First-principles data

Q: What does r2SCAN+rVV10 give for Ag$_{3}$HfCl$_{8}$ (C222)?
A: The atomic volume is 24.8 Å³/atom.

Q: What does r2SCAN+rVV10 give for InGeBr$_{3}$ (Cmcm)?
A: The atomic volume is 29.6 Å³/atom.

Q: What does GGA-PBEsol give for Mg2Cd2S3Te (P3m1)?
A: The atomic volume is 25.8 Å³/atom.

Q: What does GGA-PBEsol give for TiGaSi (Cmcm)?
A: The atomic volume is 14.7 Å³/atom.

Q: What does rVV10 give for SnPt$_{2}$S$_{4}$Se$_{2}$ (P3m1) (+3% uniaxial strain along [1-100])?
A: The atomic volume is 21.6 Å³/atom.

Q: What does r2SCAN+rVV10 give for C$_{12}$H$_{13}$ClN$_{2}$O$_{4}$ (P2$_{1}$)?
A: The atomic volume is 9.7 Å³/atom.

Task: estimate the r²SCAN result for Sr$_{2}$Mg$_{4}$AlSn$_{3}$ (P$\bar{4}$m2).
Answer: atomic volume 27.1 Å³/atom

Task: estimate the r2SCAN+D3(BJ) result for CaThIBr$_{5}$ (P1).
Answer: atomic volume 37.4 Å³/atom

Q: What does r²SCAN give for Y$_{2}$ZrN$_{3}$ (P$\bar{3}$m1)?
A: The atomic volume is 13.6 Å³/atom.

Task: estimate the HSE result for ordered Hg$_{0.25}$Zn$_{0.75}$Se$_{0.25}$Te$_{0.75}$ (Pmm2).
Answer: atomic volume 28.9 Å³/atom

Task: estimate the r²SCAN result for ordered Mg$_{0.5}$Cd$_{0.25}$Zn$_{0.25}$S (R3m).
Answer: atomic volume 22.5 Å³/atom

In experiments on BaO2 (I4/mmm), the volume is 16.33 Å³/atom (diffraction).
Task: estimate the HSE result for BaO$_{2}$ (Cmcm) (remark: doubtful: it relaxed to a cell whose proportions differ from the given one's by over 8%).
Answer: atomic volume 20.8 Å³/atom

Q: What does SCAN give for Hf$_{2}$TiAl (P4/mmm)?
A: The atomic volume is 18.5 Å³/atom.

Q: What does PET-OMAD-S (machine-learned potential) give for Cd2HgTe3 (Imm2)?
A: The atomic volume is 34.4 Å³/atom.

Task: estimate the r2SCAN+rVV10 result for MoMn$_{2}$As$_{2}$ (C2/m).
Answer: atomic volume 15.8 Å³/atom

Task: estimate the r²SCAN result for PdTl2F6 (Fm-3m).
Answer: atomic volume 17.3 Å³/atom

As measured, SO2 (Aea2) has a volume of 18.45 Å³/atom (143 K, diffraction).
Q: What does r2SCAN+rVV10 give for SO$_{2}$ (Aea2)?
A: The atomic volume is 17.0 Å³/atom.

Task: estimate the HSE result for MgYNi$_{2}$Bi$_{2}$ (P$\bar{3}$m1).
Answer: atomic volume 20.0 Å³/atom

Q: What does r²SCAN give for Ba$_{3}$Pt$_{2}$Ga$_{2}$ (Immm)?
A: The atomic volume is 29.4 Å³/atom.

When Cu2ZnGeSe4 (I-42m) is measured, the volume is 21.73 Å³/atom (diffraction).
Task: estimate the CAM-B3LYP result for stannite Cu2ZnGeSe4 (I-42m).
Answer: atomic volume 22.3 Å³/atom

Task: estimate the r2SCAN+D3(BJ)-ATM result for Ce$_{2}$O$_{2}$Cl$_{5}$ (Cmmm) (-1.5% biaxial strain in the (010) plane).
Answer: atomic volume 26.1 Å³/atom

Experiment gives Ni2In3 (P-3m1) a volume of 17.65 Å³/atom (diffraction).
Q: What does r²SCAN give for Ni$_{2}$In$_{3}$ (P$\bar{3}$m1)?
A: The atomic volume is 17.6 Å³/atom.

Q: What does r2SCAN+rVV10 give for Ag$_{3}$P$_{2}$S$_{8}$ (P$\bar{3}$m1)?
A: The atomic volume is 24.6 Å³/atom.

Task: estimate the r²SCAN result for SrZn(CN$_{2}$)$_{2}$ (Cmcm).
Answer: atomic volume 14.3 Å³/atom

Task: estimate the r²SCAN result for antifluorite Mg2Ge (Fm-3m).
Answer: atomic volume 21.5 Å³/atom

Q: What does GGA-PBEsol give for MgTi$_{3}$Fe$_{4}$ (R$\bar{3}$m)?
A: The atomic volume is 12.5 Å³/atom.

Q: What does r²SCAN give for Ag2SiP2 (I-42d)?
A: The atomic volume is 18.4 Å³/atom.

Q: What does r2SCAN+rVV10 give for AgCu$_{2}$NbSe$_{4}$ (P$\bar{4}$2m)?
A: The atomic volume is 24.1 Å³/atom.

Task: estimate the r2SCAN+rVV10 result for Na$_{2}$PbTeSe (Cmcm).
Answer: atomic volume 32.1 Å³/atom

In the lab, NaBF4 (Cmcm) at ambient pressure shows a volume of 12.11 Å³/atom (diffraction).
Q: What does r²SCAN give for ferruccite (NaBF$_{4}$) (Cmcm) (at 3 GPa)?
A: The atomic volume is 10.7 Å³/atom.

Task: estimate the rev-vdW-DF2 result for FeMgSe (P-3m1).
Answer: atomic volume 20.0 Å³/atom

Q: What does r2SCAN+rVV10 give for NiPt$_{5}$Se$_{12}$ (C2/m)?
A: The atomic volume is 21.4 Å³/atom.